Computed values

crystal  symmetry  system  measured  method  remark  result
Na$_6$MgO$_4$  P6$_3$mc  -  -  r2SCAN  -  mean atoms-in-molecules (AIM) charge on Na 0.83 e; mean atoms-in-molecules (AIM) charge on Mg 1.69 e; mean atoms-in-molecules (AIM) charge on O -1.67 e
Hf$_5$Ga$_2$Sb  I4/mcm  121Sb Mössbauer spectroscopy  -  r2SCAN  -  δ(Sb) relative to InSb 2.63 mm/s; Sb quadrupole coupling constant -1.49 mm/s; V$_{zz}$(Sb) 3.40 ×10²¹ V/m²; EFG asymmetry (Sb) 0.00
Ag2SnTeSe2  Cmc21  Sn vacancy, in the growth that favours it most  -  r2SCAN+rVV10 with HSE06 band edges  -  formation energy in the +2 charge state with the Fermi level at the valence band maximum 1.86 eV; formation energy in the 0 charge state with the Fermi level at the valence band maximum 1.26 eV; formation energy in the -1 charge state with the Fermi level at the valence band maximum 1.94 eV; formation energy in the -2 charge state with the Fermi level at the valence band maximum 2.71 eV; formation energy in the -3 charge state with the Fermi level at the valence band maximum 4.03 eV
zinc-blende BeTe  -  -  band gap = 2.8 eV  HSE06  -  calculated band gap 2.67 eV
CsAgUS$_3$  Cmcm  -  -  r2SCAN+rVV10  -  hull distance 0.0 meV/atom; cohesive energy 4.62 eV/atom; ρ$_{calc}$ 5.84 g/cm^3; formation energy per atom including spin-orbit coupling -1.425 eV/atom
La$_3$Ni$_2$RhSn$_3$  P$\bar{6}$2m  -  -  r2SCAN  -  PDOS(E$_F$) of lanthanum 5d orbitals per eV per atom of La 0.39; PDOS(E$_F$) of lanthanum 4f orbitals per eV per atom of La 0.054; PDOS(E$_F$) of nickel 3d orbitals per eV per atom of Ni 0.29; PDOS(E$_F$) of rhodium 4d orbitals per eV per atom of Rh 0.26; PDOS(E$_F$) of tin 5s orbitals per eV per atom of Sn 0.012; PDOS(E$_F$) of tin 5p orbitals per eV per atom of Sn 0.29
RbBa2IO6  R-3  -  -  r2SCAN  -  calculated minimum direct band gap 3.88 eV; calculated band-gap energy (incl. SOC) 3.55 eV
vacancy-ordered double perovskite Cs2PtCl6  Fm-3m  +1.6% uniaxial strain along [110], other dimensions held  unstrained Cs2PtCl6 (Fm-3m): optical gap = 2.16 eV (powder)  HSE06  -  calculated minimum direct band gap 3.473 eV
Pb$_2$SnSeTe$_2$  Immm  -  -  PET-OMat-S (machine-learned potential)  without LO-TO splitting  ω$_{max}$(Γ) 116 cm^-1
Sc$_2$Fe$_3$Ru  R$\bar{3}$m  -  -  r2SCAN  -  PDOS(E$_F$) of scandium 3d orbitals per eV per atom of Sc 0.27; PDOS(E$_F$) of iron 3d orbitals per eV per atom of Fe 0.38; PDOS(E$_F$) of ruthenium 4d orbitals per eV per atom of Ru 0.58
Hf$_2$NbSn  P4/mmm  -  -  r2SCAN  -  unscreened free-carrier plasma energy ħω_p 4.21 eV; lowest bulk plasmon energy 17.37 eV; solar absorptance α$_s$ (opaque) 43 %; T$_{vis}$ of a 10 nm film 21 %; width of the hyperbolic frequency range 0.00 eV; mean imaginary dielectric constant ε₂ due to interband transitions at wavelengths of 800 to 2500 nm 33
L12 Ni$_3$Fe  -  (311) surface plane, film thickness 6.3 Å  -  SevenNet-l3i5 (machine-learned potential)  -  surface energy σ 2.43 J/m^2
LaFe2GeSi  I4mm  -  -  r2SCAN + SOC  -  orbital magnetic moment of lanthanum with spins along c 0.001 μB
Ca$_3$As$_2$P  P$\bar{6}$2m  -  -  PBEsol  -  electronic DOS in a window of about ±0.4 eV centered on the Fermi energy 0.114 states/eV per atom
monoclinic Ag$_3$VO$_4$  -  free carriers (electrons)  -  HSE06 + SOC  -  Seebeck coefficient (1e+18 cm⁻³ doping, 900 K) -699 uV/K; Seebeck coefficient (1e+19 cm⁻³ doping, 900 K) -501 uV/K; Seebeck coefficient (1e+20 cm⁻³ doping, 900 K) -303 uV/K; Seebeck coefficient (1e+21 cm⁻³ doping, 900 K) -112 uV/K
Nb  Im-3m  -  volume = 18.56 Å³/atom (diffraction)  TPSS  -  average volume per atom 17.9 Å3/atom
Mg$_2$Al$_2$S$_5$  P$\bar{3}$m1  substitutional Be on the Al site  -  r2SCAN+rVV10 with HSE06 band edges  further charges may be stable  ε(0/-1) − E$_v$ 0.74 eV; E$_c$ − ε(0/-1) 2.19 eV
MgZrCu2  P63/mmc  -  -  r2SCAN  -  absorption cross section per unit volume of a small sphere in water from 400 to 700 nm 18 μm²/μm³; absorption cross section per unit volume of a small sphere in water from 700 to 1350 nm 7.2 μm²/μm³
C$_{10}$H$_{17}$Br$_2$N$_3$  P2$_1$  -  -  r2SCAN+rVV10  -  m*$_{DOS}$ (electrons) 15 m_0; conduction band effective density of states N$_c$ at 300 K 1.5e+21 cm⁻³; energy separation between the two lowest conduction bands 0.00 eV; effective mass of holes 6.1 m_0; valence-band density-of-states effective mass 6.0 m_0; effective valence band density of states (300 K) 3.7e+20 cm⁻³
LaRhPt2  R-3m  -  -  r2SCAN  -  ħω_p 2.88 eV; Fermi velocity v$_F$ (rms) 3.01 ×10⁵ m/s; bulk resistivity × electron mean free path 19.7 ×10⁻¹⁶ Ω m²; lowest plasma frequency ω$_p$ 2.67 eV; largest principal plasma frequency 2.98 eV; figure of merit ρλ along the optimal transport axis 19.1 ×10⁻¹⁶ Ω m²
Cu$_4$ZrS$_4$  I$\bar{4}$2m  -  -  r2SCAN  -  valence-band separation E$_{v1}$ − E$_{v2}$ 0.00 eV
Tl$_2$PbBe$_2$F$_8$  R$\bar{3}$m  -  -  r2SCAN shifted to the HSE06 gap + SOC  -  direct absorption edge (α = 1 μm⁻¹) 5.55 eV; calculated absorption onset relative to the band gap 0.23 eV; direct absorption edge (α = 10 μm⁻¹) 5.55 eV; direct absorption coefficient at 589 nm 0.00 per μm; maximum theoretical PV efficiency for a 0.5-micrometer-thick absorber (direct absorption only) 0.0 %
RuPt$_2$  Cmcm  -  -  PBEsol  -  resistivity ρ at 300 K 24.8 micro-ohm cm
TiNbFe$_4$  F$\bar{4}$3m  -  -  r2SCAN  -  interband contribution to ε$_2$ at 0.5 eV 56; interband contribution to ε$_2$ at 0.75 eV 41; interband contribution to ε$_2$ at 1 eV 40; interband contribution to ε$_2$ at 1.25 eV 38; interband contribution to ε$_2$ at 1.5 eV 35; interband contribution to ε$_2$ at 2 eV 29
Ir$_6$Zn$_3$Al$_2$Ga  Cmmm  -  -  SevenNet-0 (machine-learned potential)  -  ΔE$_f$ -0.48 eV/atom
RbAgCl2  Cmcm  -  -  r2SCAN+rVV10  -  average volume per atom 28.6 Å3/atom
Ba$_2$LaNbO$_6$  C2/m  substitutional Sn on the Nb site, 25% Sn-doped  -  r2SCAN  -  total spin moment m$_s$ of the cell 1 μB; largest single-site spin moment (m$_{max}$) 0.111 μB
In0.5625Al0.4375As0.9375Sb0.0625/In0.25Al0.75As0.625Sb0.375 on InP(001)  -  -  -  HSE06 + SOC  -  CBO (In$_{0.25}$Al$_{0.75}$As$_{0.625}$Sb$_{0.375}$ − In$_{0.5625}$Al$_{0.4375}$As$_{0.9375}$Sb$_{0.0625}$) 0.569 eV; VBO (In$_{0.5625}$Al$_{0.4375}$As$_{0.9375}$Sb$_{0.0625}$ − In$_{0.25}$Al$_{0.75}$As$_{0.625}$Sb$_{0.375}$) -0.244 eV; calculated E$_g$(In$_{0.5625}$Al$_{0.4375}$As$_{0.9375}$Sb$_{0.0625}$) 1.171 eV; calculated E$_g$(In$_{0.25}$Al$_{0.75}$As$_{0.625}$Sb$_{0.375}$) 1.496 eV
Li$_3$Cr$_2$PaTe$_6$  C2/m  -  -  r2SCAN+rVV10  -  maximum ρλ over the transport axes 262 ×10⁻¹⁶ Ω m²; transport spin polarization 100 %
Y$_3$Pd$_2$Sn$_4$  C2/m  -  -  r2SCAN  -  bulk modulus K 72 GPa
Sr$_2$Pd$_4$InSi$_3$  P$\bar{4}$m2  -  -  r2SCAN  -  ΔE$_f$ -0.71 eV/atom
interstitial Fe at the interface between SiO$_2$ and Si(110), modelled as abrupt  -  0.8·10¹⁴ at./cm²  -  r2SCAN  a nearly equal site gives another shift; an idealized interface; this method failed its lab check  segregation energy from bulk Si 0.13 eV; upward shift of the SiO$_2$ band edges relative to silicon caused by the dopant 0.03 eV